Computed values

Within r²SCAN+rVV10, bismuth copper fluoride (Bi2CuF12) (P-1) is found to have a F_vib including zero-point energy at 50 K of 49 meV/atom, a F_vib including zero-point energy at 100 K of 46 meV/atom, a F_vib including zero-point energy at 200 K of 31 meV/atom, a F_vib including zero-point energy at 298 K of 8 meV/atom, a F_vib including zero-point energy at 600 K of -104 meV/atom and a F_vib including zero-point energy at 1000 K of -309 meV/atom. Se on P's site in Sr3P4 (Fdd2) (site 16b at 0.09 0.17 0.99) was studied in r²SCAN+rVV10 with HSE06 band edges, where its charge-state transition level (+1/0) referenced to the VBM equals 0.58 eV, its charge-state transition level (+1/0) under the CBM equals 0.91 eV, its charge-state transition level (0/-1) referenced to the VBM equals 1.00 eV and its charge-state transition level (0/-1) under the CBM equals 0.50 eV. La2Pt2In intermetallic (Cmmm) was studied in r2SCAN, where its density of electronic states at ε_F equals 0.60 per eV per atom. Within LDA+SOC, KTlGeCl6 (F-43m) (remark: doubtful) is found to have a harmonic mean of the directional hole effective masses of 1.194 m0. Within r2SCAN, C15 Laves phase CeMg2 (Fd-3m) is found to have a theoretical energy gap of 0.0 eV. Measurements on it find a band gap of 0 eV (MgCu2 type, a metal, no gap). La3Pt3Zn intermetallic (Cmcm) was studied in r2SCAN, where its electric field gradient (EFG) V_zz at zinc nuclei equals 10.2 ×10²¹ V/m², its EFG asymmetry parameter η at the Zn site equals 0.24, its magnitude of the Zn quadrupole coupling constant equals 30.0 MHz and its highest pure quadrupole resonance frequency of zinc equals 8.91 MHz. Ca2Au intermetallic (Pnma) was studied in r2SCAN, where its free-carrier plasma frequency equals 3.06 eV, its root mean square (RMS) electron velocity on the Fermi surface equals 3.80 ×10⁵ m/s, its interconnect figure of merit ρλ equals 21.5 ×10⁻¹⁶ Ω m², its lowest plasma frequency ω_p equals 2.72 eV, its plasma frequency along the direction where it is highest equals 3.35 eV and its product of bulk resistivity and mean free path (ρ_0λ) along the optimal axis equals 19.4 ×10⁻¹⁶ Ω m². NaAcOSe (P4/nmm) was studied in r²SCAN + SOC, where its valence-band spin splitting Δ_v equals 0.00 meV, its valence-band spin-splitting coefficient α equals 0.00 eV Å, its CB spin splitting equals 0.00 meV and its spin-splitting strength α in the conduction band equals 0.00 eV Å. PdO2F2 (P-1) (P = 1 GPa) was studied in LDA, where its theoretical energy gap equals 0.8 eV. Within r2SCAN, C14 YMg2 (P63/mmc) is found to have an Y-projected ⟨ω_ph⟩ of 92 1/cm and a Mg-projected ⟨ω_ph⟩ of 195 1/cm. Within r2SCAN, ScNiZn4 intermetallic (P-6m2) (using the YNiZn4 cell parameters) is found to have a ρλ product along [001] of 9.987 10⁻¹⁶ Ω m². Within PBEsol, the (001) surface plane of calcium lanthanum selenide (CaLaSe2) (I41/amd) (t_film = 11.9 Å) (remark: doubtful) is found to have an E_vac − E_F of 2.4 eV. A neutral vacant Yb site (VYb) in ytterbium osmium silicide (YbOs2Si2) (I4/mmm) (μ_Yb at the Yb-rich limit) was studied in r2SCAN, where its ΔE_f without atomic relaxation equals 4.42 eV and its net magnetic moment change Δμ equals 0.3 μ_B. MoB(001)/SiGe(110) was studied in r²SCAN+rVV10, where its smallest cross-interface atomic separation equals 2.00 Å and its interface dipole potential equals 0.155 eV. Within Boltzmann equation in r²SCAN, chalcopyrite MgSiP2 (I-42d) (temperature: 300) is found to have a mean phonon thermal conductivity at 300 K calculated with the r2SCAN functional of 26.4 W/(m K), a lowest principal lattice thermal conductivity at 300 K from the phonon Boltzmann equation with r2SCAN force constants of 26.03 W/(m K), a ratio of largest to smallest principal lattice thermal conductivity at 300 K from the phonon Boltzmann equation at the r²SCAN level of 1.02, a mean relative phonon linewidth at 300 K (BTE, r2SCAN) of 0.58 % and a fractional contribution of intermode tunnelling to κ_ph at T = 300 K from the phonon Boltzmann equation in r2SCAN of 0.86 %. Within rVV10, fluorite-type PtIn2 (uniaxial strain ∥ [110]: +2.25%) (remark: without LO-TO splitting) is found to have a maximum zone-center phonon frequency (no LO-TO splitting) of 128 1/cm. Within PBEsol, Cs4Pt2S2TeSe (Cm) (P = 2 GPa) (remark: doubtful) is found to have an ε_∞ (isotropic average) of 6.718 and a n_∞ (orientational average) of 2.592. rubidium mercury titanium bromide (RbHg2TiBr8) (P-1) was studied in r²SCAN+U+rVV10, where its magnetic moment equals 0.0 μB/atom. Positive charge carriers (holes) in InP3O9 (Cc) was studied in HSE06 + SOC (remark: The holes are so heavy that they may hop rather than move in bands, which the calculation assumes), where its thermopower at 900 K for a doping level of 1e+18 cm⁻³ equals 831 μV K⁻¹, its thermopower at 900 K for a doping level of 1e+19 cm⁻³ equals 633 μV K⁻¹, its thermopower at 900 K for a doping level of 1e+20 cm⁻³ equals 435 μV K⁻¹ and its thermopower at 900 K for a doping level of 1e+21 cm⁻³ equals 237 μV K⁻¹. BeS(110)/HfS3(001) was studied in r²SCAN+rVV10, where its W_sep equals 0.30 J/m^2, its smallest cross-interface atomic separation equals 2.89 Å and its interface dipole potential equals 0.71 eV. OsPS (P21/c) (temp. 300 K) was studied in r2SCAN, where its κ_L equals 42 W/(m K), its isotopically pure lattice thermal conductivity equals 43 W/(m K), its phonon thermal conductivity for a grain size of 100 nm equals 17 W/(m K), its lattice contribution to the thermal diffusivity equals 19 mm²/s, its C_V equals 2.25 MJ/(m³ K) and its anharmonic linewidth/frequency (heat-capacity-weighted, %) equals 0.30. Ca2Au4Al5 intermetallic (Fmmm) was studied in r2SCAN, where its imaginary dielectric function ε_2 (interband only) at 0.5 eV equals 84, its imaginary dielectric function ε_2 (interband only) at 0.75 eV equals 42, its imaginary dielectric function ε_2 (interband only) at 1 eV equals 37, its imaginary dielectric function ε_2 (interband only) at 1.25 eV equals 30, its imaginary dielectric function ε_2 (interband only) at 1.5 eV equals 26 and its imaginary dielectric function ε_2 (interband only) at 2 eV equals 22. magnesium silicide (Mg2Si) (Fm-3m) was studied in r2SCAN, where its lattice thermal conductivity along the a axis at 300 K from the Boltzmann transport equation with r2SCAN equals 12.43 W/(m K), its phonon thermal conductivity along b at 300 K from r²SCAN Boltzmann transport calculations equals 12.43 W/(m K), its κ_L along c at 300 K (r2SCAN-BTE) equals 12.43 W/(m K), its mean free path above which phonons carry half of the heat at 300 K (Boltzmann transport, r²SCAN) equals 27.5 nm, its isotope-pure κ_ph at T = 300 K, averaged over directions (BTE, r2SCAN) equals 13.51 W/(m K) and its four-phonon scattering fraction for heat-carrying modes at 300 K from the Boltzmann transport equation with r2SCAN equals 8.5 %. Measurements on Mg2Si (Fm-3m) find a thermal conductivity of 7.9 W/(m K) (298 K, lattice part) and a thermal conductivity of 7.9 W/(m K) (300 K). lutetium telluride (LuTe) (P-6m2) was studied in PBEsol, where its atomic volume equals 27 A^3/atom. In experiments on LuTe (Fm-3m), the volume is 26.48 Å³/atom (diffraction). The complex formed by a Si atom occupying an In lattice site and a Mo atom occupying an In lattice site (SiIn–MoIn) in bixbyite In2O3 was studied in HSE06, where its M_tot (q = +4) equals 0 μ_B, its M_tot (q = +3) equals 1 μ_B and its M_tot (q = +2) equals 2 μ_B. Within r2SCAN, Fe6CoIr intermetallic (P4/mmm) is found to have an absolute local spin moment on Co including SOC of 2.00 μ_B, an absolute local spin moment on Ir including SOC of 0.76 μ_B and a total spin moment (SOC included) of 19.23 μB per formula unit. Within r²SCAN+U, nickel niobium oxide (NiNb2O6) (P1) is found to have an elastic modulus c44 of 80.3 GPa, an elastic modulus c55 of 89.2 GPa, an elastic modulus c66 of 86.7 GPa, an elastic modulus c14 of 2.3 GPa, an elastic modulus c15 of -41.5 GPa and an elastic modulus c16 of 4.8 GPa. AgInSiSe4 (I-4) was studied in r²SCAN+rVV10, where its elastic modulus c16 equals 1.9 GPa. Y3Ru3Zn (Cmcm) was studied in r2SCAN, where its free-carrier plasma frequency equals 3.02 eV, its root mean square (RMS) electron velocity on the Fermi surface equals 3.30 ×10⁵ m/s, its interconnect figure of merit ρλ equals 20.1 ×10⁻¹⁶ Ω m², its lowest plasma frequency ω_p equals 2.77 eV, its plasma frequency along the direction where it is highest equals 3.42 eV and its product of bulk resistivity and mean free path (ρ_0λ) along the optimal axis equals 17.6 ×10⁻¹⁶ Ω m². A Co atom occupying an Ag lattice site (CoAg) in silver oxide (Ag2O3) (Fdd2) was studied in r²SCAN with HSE06 band edges (remark: further charges may be stable), where its charge-state transition level (+1/0) referenced to the VBM equals 0.98 eV and its charge-state transition level (+1/0) under the CBM equals 0.77 eV. Within mBEEF, lanthanum titanium silicide (LaTiSi) (P4/nmm) is found to have an atomic volume of 22 A^3/atom. potassium bismuth oxide (K3BiO4) (P-1) was studied in r2SCAN, where its F_vib including zero-point energy at 50 K equals 43 meV/atom, its F_vib including zero-point energy at 100 K equals 40 meV/atom, its F_vib including zero-point energy at 200 K equals 23 meV/atom, its F_vib including zero-point energy at 298 K equals -4 meV/atom, its F_vib including zero-point energy at 600 K equals -125 meV/atom and its F_vib including zero-point energy at 1000 K equals -343 meV/atom.